DFT results

crystal & space group & case & theory & remark & result & measured \\
\hline
Zr$_3$NbGa$_2$ & P-3m1, trigonal & - & r2SCAN & - & electrical resistivity at 300 K 68.3 uOhm cm & - \\
Mo$_4$TcP$_5$(10-13) slab & P-6m2, hexagonal & - & PET-MAD & - & E$_{TS}$ for N$_2$ dissociation (relaxed and evaluated with an ML potential) 0.70 eV; E$_{ads}$(N$_2$, molecular) (MLIP energies and geometries) -1.31 eV; N$_2$ dissociation final-state energy E$_{FS}$ (adjacent fragments, ML potential energies and geometries) -0.41 eV & - \\
RbBi$_2$F$_7$ & P-3m1, trigonal & - & r2SCAN+rVV10 & - & density 6.96 g/cm³; decomposition energy (negative if stable) 72 meV/atom; atomization energy per atom 3.91 eV atom⁻¹ & - \\
rocksalt CsF & Fm-3m, cubic & - & PBE & - & mean atomic volume 28.5 Å^3/atom & volume = 27.11 Å³/atom (diffraction) \\
zincblende CdSe & F-43m, cubic & biaxial ε$_∥$ = -1.6%, (001) plane & Stillinger-Weber (force field) & - & mean atomic volume 27.2 Å^3/atom & unstrained CdSe (P63mc): volume = 28.05 Å³/atom (diffraction) \\
Ti2AlN & P63/mmc & at 5 GPa & PBEsol & - & electrical resistivity at 300 K 16.3 uOhm cm & Ti2AlN (P63/mmc) at ambient pressure: resistivity = 34.3 μΩ cm (300 K, residual resistivity ratio 2.8) \\
α-IrSn$_4$ & - & - & PBE & - & density 9.25 g/cm³; decomposition energy (negative if stable) -25 meV/atom; atomization energy per atom 4.19 eV atom⁻¹; DOS at E$_F$ 0.33 per eV per atom & - \\
VTaSi$_2$ & P-6m2, hexagonal & - & MACE-MPA-0 (machine-learned potential) & - & minimum optical phonon frequency ω$_{min}$ at the Γ point (imaginary modes negative) 68.90 cm⁻¹ & - \\
B2 RbI & - & biaxial ε$_∥$ = +2%, (001) plane & r2SCAN & - & strain energy 3.037 meV/atom; average of the two in-plane principal stresses (tension taken as positive) 0.623 GPa & - \\
NbTaC$_2$ & P4/nmm, tetragonal & - & r2SCAN & - & minimum optical phonon frequency ω$_{min}$ at the Γ point (imaginary modes negative) 126.9 cm⁻¹ & - \\
TaHfC$_2$ & P4/mmm, tetragonal & keeping the TaNbC$_2$ lattice & LDA & - & electronic density of states near the Fermi level (within about 0.2 eV) 0.256 states/eV per atom; average v$_F$ 8.015 10⁵ m/s; Hill shear modulus 259.4 GPa; Young's modulus (Voigt–Reuss–Hill average) 635.1 GPa; stiffness matrix element C11 706.9 GPa; stiffness matrix element C12 299.3 GPa & unstrained TaHfC2 (alloy, Fm-3m): Young's modulus = 559.3 GPa \\
CsLi$_2$CuF$_5$ & C2/c, monoclinic & - & r2SCAN & the magnetic order is undecided & magnetic moment per atom 0.11 μ_B/atom & - \\